Calculated properties

epsilon-Bi2O3 (space group Pccn, orthorhombic); r²SCAN; cell volume per atom: 18.2 Å3/atom [experimental value: volume = 17.62 Å³/atom (293 K, diffraction)]
Tl2MoO4 (space group C2); r²SCAN; cell volume per atom: 19.5 Å3/atom [experimental value: Tl2MoO4 (P-3m1): volume = 19.68 Å³/atom (350 K, diffraction)]
Pb(OH)2 (space group Cm, monoclinic); r²SCAN; cell volume per atom: 12.3 Å3/atom
Sc2RhAg (space group P4/mmm, tetragonal); r²SCAN; cell volume per atom: 18.2 Å3/atom
La2PtO5 (space group P-1); r²SCAN; cell volume per atom: 15.2 Å3/atom
MgZrTi2 (space group P4mm, tetragonal); r²SCAN; cell volume per atom: 20.0 Å3/atom
Y2AlInO6 (space group P21/c, monoclinic); r2SCAN+rVV10; cell volume per atom: 11.4 Å3/atom
RuAlO4 (space group P21/c, monoclinic); HSE (remark: doubtful); cell volume per atom: 9.6 Å3/atom
ZrTiVMn3 (space group P63mc, hexagonal); DFT-LDA; cell volume per atom: 13.1 Å3/atom
C12H12CuN2O2S (space group P-1, triclinic); r2SCAN+rVV10; cell volume per atom: 10.2 Å3/atom
NaLiAu2F8 (space group C2/m); r²SCAN; cell volume per atom: 14.1 Å3/atom
delafossite AgGaO2 (space group R-3m, rhombohedral); r2SCAN0; cell volume per atom: 11.8 Å3/atom [experimental value: AgGaO2 (Pna21): volume = 13.59 Å³/atom (293 K, diffraction)]
LiBiSeS (space group R3m, rhombohedral); r²SCAN; cell volume per atom: 22.9 Å3/atom
ZrOHI (space group R-3m), at 2 GPa; DFT-LDA; cell volume per atom: 14.6 Å3/atom
KV3Si6O17 (space group Cm); r2SCAN+U+rVV10; cell volume per atom: 13.0 Å3/atom
Au (space group R-3m); PET-OMAD-S (machine-learned potential); cell volume per atom: 16.9 Å3/atom [experimental value: Au (Fm-3m): volume = 16.88 Å³/atom (293 K, diffraction)]
Cs2SrPu2O7 (space group Aem2); r2SCAN+U; cell volume per atom: 18.4 Å3/atom
Cr2Fe5 (space group I4/mmm, tetragonal); r²SCAN; cell volume per atom: 11.5 Å3/atom
Sc2Ru3Al (space group Cmmm); r²SCAN; cell volume per atom: 15.3 Å3/atom
RbAmW2O8 (space group C2/c); r²SCAN; cell volume per atom: 13.9 Å3/atom
Mo5Ge3 (space group I4/mcm), -0.75% uniaxial strain along [110]; PET-OMat-S (machine-learned potential); cell volume per atom: 15.2 Å3/atom
AgGa2Al9 (space group P4/mmm, tetragonal); r²SCAN; cell volume per atom: 16.7 Å3/atom
Pd3Al2S6 (space group Im-3m, cubic); rev-vdW-DF2; cell volume per atom: 20.9 Å3/atom
MgNbPtCu (space group F-43m, cubic); r²SCAN; cell volume per atom: 15.6 Å3/atom
Ti2Sb (space group I4/mmm, tetragonal); r²SCAN; cell volume per atom: 18.2 Å3/atom
PdSe2 (space group Cmce); r2SCAN+rVV10; cell volume per atom: 21.1 Å3/atom [experimental value: PdSe2 (Pbca): volume = 21.20 Å³/atom (diffraction)]
ceria (CeO2) (space group Fm-3m, cubic), -0.75% uniaxial strain parallel to [001]; PET-OMat-S+D3(BJ) (machine-learned potential); cell volume per atom: 13.3 Å3/atom [experimental value: unstrained CeO2 (Fm-3m): volume = 13.18 Å³/atom (298 K, diffraction)]
Mg4InGa (space group C2/m, monoclinic); r²SCAN; cell volume per atom: 21.2 Å3/atom
Pd5AlP (space group P4/mmm); r²SCAN; cell volume per atom: 14.7 Å3/atom
alpha-YC2, -2% uniaxial strain parallel to [110]; N12; cell volume per atom: 13.2 Å3/atom [experimental value: unstrained YC2 (I4/mmm): volume = 13.95 Å³/atom (diffraction)]
RbMgPO4 (space group Pna21, orthorhombic); r²SCAN; cell volume per atom: 15.9 Å3/atom
Sr6ZrTi3Tc2O18 (space group C2/m); r2SCAN+U; cell volume per atom: 12.4 Å3/atom